TaGaN2 (P3m1), on the lattice of TaAlN2 by DFT-PBEsol → mean density of states in a window of roughly ±0.2 eV centred on E_F 0.419 states/eV per atom, mean Fermi velocity ⟨v_F⟩ 3.937 10⁵ m/s, directionally averaged bare plasma frequency 4.053 eV, Drude plasma frequency for light polarized in the basal plane 3.760 eV, ħω_p,c 4.582 eV, orientation-averaged ρλ product 12.88 10⁻¹⁶ Ω m²
zinc germanium nitride (R-3m) by DFT (LDA) (remark: doubtful) → orientationally averaged electronic relative permittivity ε_r,∞ 8.366, zero-frequency electronic refractive index (directional average) 2.892; vs lab value: ZnGeN2 (alloy, P63mc): refractive index = 2.35 (film, at 632.8 nm, rutile prism coupling)
TaW2N3 (P-62m) by DFT (r2SCAN) → cell volume per atom 10.4 Å3/atom
Ra3SnSe3S (Cmc2_1) by r2SCAN+rVV10 → largest principal effective mass of holes 3.92 m_e, energy separation between the highest and second-highest valence bands at the VBM k-point 0.36 eV, minimum CB to CB+1 separation ΔE_min around the CBM 0.02 eV, minimum splitting between the top two valence bands near the VBM 0.18 eV
CsBaGaTe3 (Cmcm) by r2SCAN+rVV10 → cell volume per atom 42.3 Å3/atom
Cd2Zn8S8TeSe (Pm) by GLLB-SC → hole effective mass (harmonic mean over directions) 0.366 m_e
BaZn2Ge2 (I4/mmm) by phonons alone in PBEsol, at 300 K → electron mean free path λ (300 K) 8.7 nm
RaBa3Nb2O9 (P321) by DFT-PBEsol → cell volume per atom 16.7 Å3/atom
LiGeBr3 (Pnma) by r2SCAN+rVV10 → theoretical min. direct gap 3.58 eV
Bi3SbTe6 (Pm), 2D sheet, 2 layers by SevenNet-0+D3(BJ) (machine-learned potential) → cleavage energy 0.43 J/m^2
CaCSe3 (R-3c) by DFT-PBEsol (remark: doubtful) → hole effective mass (harmonic mean over directions) 1.067 m_e
AgIr(SO4)2 (C2/m) by DFT (r2SCAN) → cell volume per atom 12.6 Å3/atom
YBiSnTe4 (P21/m) by r2SCAN+rVV10 → net magnetic moment μ 0.00 μB/atom
hexagonal antiperovskite Ba3SbN (P6_3/mmc) by r2SCANh → theoretical E_gap 1.60 eV
Zn3CdSe4 (Cm) by PET-OMAD-S (machine-learned potential) → incompressibility 58 GPa
4H-silicon carbide, -0.5% biaxial strain in the (10-10) plane by GFN1-xTB (tight binding) → theoretical min. direct gap 3.112 eV; vs lab value: unstrained SiC (cubic, F-43m): smallest direct gap = 6.0 eV (300 K)
LaScBiAlO6 (R3), +5.4% shear strain between [11-20] and [1-100] by PBE0 → theoretical E_gap 4.17 eV
silica (I4/mmm), at 12 GPa by DFT (r2SCAN) → hole effective mass (harmonic mean over directions) 1.694 m_e
double perovskite cesium sodium bismuth chloride by PBE0@PBE → theoretical min. direct gap 5.595 eV
Cr2RhO4 (Fd-3m) by r2SCAN+U → cell volume per atom 11.1 Å3/atom
Li3SmBi2 (P-3m1) by DFT (r2SCAN) → ΔH_f -0.83 eV atom⁻¹
LiHCl2 (Pmn2_1) by a fit to the RPA's screening (on r2SCAN's bands) → screening parameter μ 1.28 Å⁻¹
rock-salt NbC (Fm-3m) by DFT-PBEsol → cell volume per atom 11.0 Å3/atom; vs lab value: volume = 11.16 Å³/atom (diffraction)
Eu3Ni4Al4 (I-43m) by PBE+U → cell volume per atom 19.4 Å3/atom